crystal, symmetry, case, theory, result, measured
barium strontium beryllium chloride BaSrBe2Cl8, "R-3, No. 148", -, r²SCAN+rVV10, minimum beryllium–chlorine bond distance d_min 2.00 angstrom; minimum strontium–chlorine bond distance d_min 2.90 angstrom; minimum barium–chlorine bond distance d_min 3.32 angstrom, -
lanthanum aluminum vanadium sulfide La3AlVS7, "P6_3, No. 173", -, r2SCAN, magnetic transition temperature (MFA) 399 K; Weiss temperature -313 K; bandwidth of spin-wave excitations 81 meV; highest magnon speed 38 km/s; spin-wave velocity along the slowest direction 0.48 km/s, -
lanthanum aluminum nitride La2AlN3, "C2/c, No. 15", (021) surface plane, r2SCAN, specific surface energy 1.3 J/m2, -
omega-WB2, -, -, r2SCAN, average Bader volume of W 12.4 Å³; average Bader volume of B 7.5 Å³, -
bismuth tungsten oxide Bi17W3O33, "P1, No. 1", -, r²SCAN+U, minimum tungsten–oxygen bond distance d_min 1.77 angstrom; minimum bismuth–oxygen bond distance d_min 2.07 angstrom, -
ordered Mg0.25Zn0.75O, "Pmn2_1, No. 31", O 1s photoelectron line, HSE06, binding energy below the valence band edge 527.03 eV, -
Mg-Zr-Rh compound MgZr3Rh4, "R-3m, No. 166", -, r2SCAN, density of electronic states at εF 0.76 per eV per atom, -
Ag2S, Cmcm, -, r2SCAN, electron effective mass 0.32 m_0, Ag2S (P21/c): electron mass = 0.45 m_e